1. NaSrSb [P-62m]: PBE formation energy -0.8 eV per atom
2. In2AlAs3 [Imm2]: PET-OMAD-S (machine-learned potential) shear modulus (Hill average) 27.06 GPa, Young's modulus (Hill average) 70.15 GPa, Poisson's ratio (Hill average) 0.296, Vickers hardness (empirical estimate) 4.087 GPa, longitudinal speed of sound in a polycrystal 4.294 km/s, transverse speed of sound in a polycrystal 2.312 km/s
3. rutile SnO2 [P42/mnm], +2.4% biaxial strain in the (110) plane: PBE lowest optical phonon at the zone centre (negative if imaginary) 123.8 cm⁻¹
4. Fe2PtPdNi8 [Pm]: EAM (force field) shear modulus (Hill average) 62.42 GPa, Young's modulus (Hill average) 167.1 GPa, Poisson's ratio (Hill average) 0.339, longitudinal speed of sound in a polycrystal 4.918 km/s, transverse speed of sound in a polycrystal 2.427 km/s, elastic Debye temperature 359.1 K
5. HfRhPd2 [P4/mmm]: r2SCAN volume 16 Å³ per atom
6. LaCu2Si2 [I4/mmm]: phonons alone in r2SCAN, at 300 K mean free path of electrons at 300 K in r2SCAN 12.6 nm
7. LaSb3F12 [P1]: r2SCAN+D3 volume 16 Å³ per atom
8. LiSc(SO4)2 [R3]: r2SCAN, of the electrons alone, at long wavelengths birefringence 0.037, refractive index 1.581; vs observed: LiSc(SO4)2 (phase not stated): refractive index 1.54 (single crystal, at 589 nm, least principal value)
9. K2Ba2Pt [P3m1]: r2SCAN+rVV10 density 3.31 g/cm³, energy above competing phases 63 meV/atom, cohesive energy 2.82 eV/atom, states at Fermi level 0.72 per eV per atom
10. Ag2Cd5In4Se12 [P21]: r2SCAN+rVV10 hole mass in the lightest direction 0.71 mₑ, hole mass in the heaviest direction 4.26 mₑ, density-of-states mass of the holes 1.97 mₑ, holes' distance to the next band at their edge 0.02 eV, holes' least distance to the next band, among the states near their edge 0.00 eV, distance from the holes' edge to the other spin's 0.00 eV
11. Na2MgS2 [P-3m1]: r2SCAN+rVV10 formation energy -1.3 eV per atom
12. ferroelectric orthorhombic HfO2: r2SCAN density 10.52 g/cm³, energy above competing phases 21 meV/atom, cohesive energy 7.83 eV/atom; vs observed: HfO2 (monoclinic, P21/c): cohesive energy 7.6959 eV per atom (0 K); HfO2 (tetragonal, P42/nmc): density 10.01 g/cm³ (theoretical density)
13. antifluorite Na2Te, at 6 GPa: PBEsol lowest optical phonon at the zone centre (negative if imaginary) 195.4 cm⁻¹, mean lattice thermal conductivity at 300 K 7.583 W/(m K), mean lattice thermal conductivity at 300 K with a single isotope of each element 7.761 W/(m K)
14. TlInCl2 [P21/m]: r2SCAN+rVV10 magnetic moment 0.0 μB per atom
15. PdAu [R-3m], (11-20) surface plane, 7.1 Å film: r2SCAN calculated band gap 0.0 eV
16. Ba2ReMnH6 [Fm-3m]: r2SCAN density 6.48 g/cm³, energy above competing phases 256 meV/atom, cohesive energy 3.09 eV/atom
17. SbBr3 [C2/m], sheet, 2 layers: PET-OMat-S+D3(BJ) (machine-learned potential) cleavage energy 0.2 J/m²
18. HfTaNbO7 [P1], no spin: r2SCAN+rVV10 volume 10 Å³ per atom
19. BiAsO4 [P4/nbm]: r2SCAN density-of-states mass of the electrons 0.44 mₑ, electron mass in the lightest direction 0.38 mₑ, electron mass in the heaviest direction 0.63 mₑ, electrons' distance to the next band at their edge 2.67 eV, density-of-states mass of the holes 0.63 mₑ, hole mass in the lightest direction 0.58 mₑ
20. Ca2MgN2 [Cmc21]: r2SCAN calculated band gap 2.0 eV
21. SrOsRhP2 [P3221]: PBEsol, Reuss's bound at 300 K Reuss bulk modulus at 300 K by PBEsol 140.8 GPa
22. B2 LuAu [Pm-3m]: PBE volume 22 Å³ per atom; vs observed: volume 21.35 Å³/atom (diffraction)
23. RbCu3Br4 [P2]: r2SCAN magnetic moment 0.0 μB per atom
24. Bi2O3 [Fd-3m]: r2SCAN formation energy -1.2 eV per atom; vs observed: Bi2O3 (P21/c): formation enthalpy -573.9 kJ/mol